Computed values

[rev-vdW-DF2] Sn2PtSSe5 (P3m1), at 4 GPa: volume = 22.2 Å³ per atom
[r²SCAN] LiV2Mn6Ru16Al6Si (Fm-3m, no. 225): volume = 13.0 Å³ per atom
[r²SCAN+rVV10] Sn2Te3 (Pnma, no. 62): volume = 33.8 Å³ per atom
[MACE-MPA-0 (machine-learned potential)] SmCoSi (P4/nmm, no. 129): volume = 18.6 Å³ per atom
[r²SCAN] Ti5Zn (Cmmm, no. 65): volume = 16.7 Å³ per atom
[GGA-PBEsol] CeNi2P2 (I4/mmm, no. 139), -1.6% biaxial strain in the (100) plane: volume = 13.8 Å³ per atom
[GFN1-xTB (tight binding)] ordered CGe3.5Si1.5 (P3m1, no. 156): volume = 19.7 Å³ per atom
[r²SCAN] Ca2Nd2O3N (R-3m, no. 166): volume = 15.2 Å³ per atom
[r²SCAN+rVV10] tetragonal YOF (P4/nmm): volume = 13.2 Å³ per atom [experimental value: YOF (R-3m): volume 13.10 Å³/atom (diffraction)]
[PET-OMat-S (machine-learned potential)] Cu2InBSe4 (Aem2, no. 39): volume = 21.2 Å³ per atom
[PBE0] B2 YAu (Pm-3m): volume = 23.2 Å³ per atom [experimental value: volume 22.54 Å³/atom (diffraction)]
[r²SCAN+rVV10] BaLaSb2Te6 (P21/c, no. 14): volume = 33.9 Å³ per atom
[HSEsol] Ti3Co2Ga3 (P-62m, no. 189): volume = 13.7 Å³ per atom
[r²SCAN+rVV10] CeAg2HgCl8 (P2/m): volume = 26.0 Å³ per atom
[vdW-DF] YAl3N4 (R3m): volume = 12.7 Å³ per atom
[r²SCAN] SrMgO4 (C2): volume = 12.2 Å³ per atom